With DFT (r2SCAN), we obtain for Mg2Ga2Se2S3 (P-3m1) an Eg (r2SCAN, no SOC) of 2.02 eV. With DFT (r2SCAN), we obtain for Ni2In-type SrH2 an Eg (r2SCAN, no SOC) of 1.82 eV. Calculations on C20H39N5O7 (P1) with DFT (r2SCAN) yield an Eg (r2SCAN, no SOC) of 4.80 eV. Calculations on Sr6Br5Cl7 (Amm2) with DFT (r2SCAN) yield an Eg (r2SCAN, no SOC) of 5.54 eV. Calculations on K4Cd2SnGe (Amm2) with DFT (r2SCAN) yield an Eg (r2SCAN, no SOC) of 0.20 eV. With DFT (r2SCAN), we obtain for Li2ScInCl6 (R-3) an Eg (r2SCAN, no SOC) of 3.07 eV. With DFT (r2SCAN), we obtain for Y3Si5ON9 (Pbcm) an Eg (r2SCAN, no SOC) of 2.98 eV. As measured, Y3Si5ON9 (Pbcm) has a band gap of 4.0 eV (powder). Calculations on K2AgNbS4 (Fddd) with DFT (r2SCAN) yield an Eg (r2SCAN, no SOC) of 2.41 eV. Calculations on Cs2PtF6 (P-3m1) with DFT (r2SCAN) yield an Eg (r2SCAN, no SOC) of 3.27 eV. With DFT (r2SCAN), we obtain for K2CdSiO4 (Pca21) an Eg (r2SCAN, no SOC) of 3.33 eV. With DFT (r2SCAN), we obtain for SrMgF4 (P21/c) an Eg (r2SCAN, no SOC) of 7.68 eV. Calculations on Cs2PbBr3Cl (Immm) with DFT (r2SCAN) yield an Eg (r2SCAN, no SOC) of 2.59 eV.